Simulation summary

compound	symmetry	functional	remark	result	expt.
Mg3 P4 W1	No. 187	r2SCAN+rVV10	-	heat of formation -0.43 eV atom⁻¹	-
scandium monosilicide (ScSi)	No. 62	r2SCAN	-	shear elastic modulus 80.1 GPa; modulus of elasticity 192 GPa; Poisson's ratio (μ) 0.20; D<sub>calc</sub> 3.36 g/cm³; bulk modulus B 107 GPa; elastic anisotropy (universal index) 0.20	ScSi (CrB type, Cmcm): density 3.36 g/cm³
caustic soda (NaOH)	No. 11	r2SCAN+rVV10	-	shear elastic modulus 20.8 GPa; modulus of elasticity 52.3 GPa; Poisson's ratio (μ) 0.26; D<sub>calc</sub> 2.28 g/cm³; bulk modulus B 30.5 GPa; elastic anisotropy (universal index) 2.7	NaOH (Cmcm): density 2.03 g/cm³
Cu1 Mn1 O2	No. 15	r2SCAN+U	-	cell volume per atom 11.4 Å³/atom	Cu1 Mn1 O2 (C2/m): volume 11.38 Å³/atom (diffraction)
Au1 Ba1 Mg2 Zn1	No. 107	SevenNet-0 (machine-learned potential)	doubtful: it relaxed to a cell whose proportions differ from the given one's by over 8%	stiffness matrix element C44 15.11 GPa; VRH Poisson's ratio 0.371; speed of sound (longitudinal, polycrystalline) 2.882 km/s; transverse acoustic velocity v<sub>T</sub> in polycrystalline form 1.304 km/s; elastic Debye temperature θ<sub>D</sub> 146.8 K	-
MgHg2CdTe4	I-42m	r2SCAN+rVV10	-	bulk modulus B 42 GPa	-
SrLaCo	Cmcm	r2SCAN	-	cell volume per atom 34.2 Å³/atom	-
Cu<sub>2</sub>ZnGeSe<sub>4</sub> (101)/TlI (010)	-	r2SCAN+rVV10 with HSE06 band edges	-	valence-band offset (Cu<sub>2</sub>ZnGeSe<sub>4</sub> minus TlI) 0.79 eV	-
PrOCl (001) covered by BaZnOS (010)	-	r2SCAN+rVV10	-	work of separation per unit area 0.576 J m⁻²; minimum interfacial distance 3.04 Å; interfacial dipole energy 0.00199 eV	-
Cl6 K1 Li1 Tc1	No. 163	r2SCAN+rVV10	-	basal-plane hole effective mass 8.4 m_0; hole effective mass along the c axis 49 m_0	-
Fe1 O8 P2 W1	No. 11	r2SCAN+U	-	magnetic moment 0.00 μB per atom	-
a-Si-Y-Al-O-N (cation ratio Si:Y:Al = 58:37:5, N/(N+O) = 0.15)	-	r2SCAN with HSE06's shift	a learned potential made the glass	calculated Tauc band gap 5.49 eV; index of refraction (n) for 633 nm light 1.764	-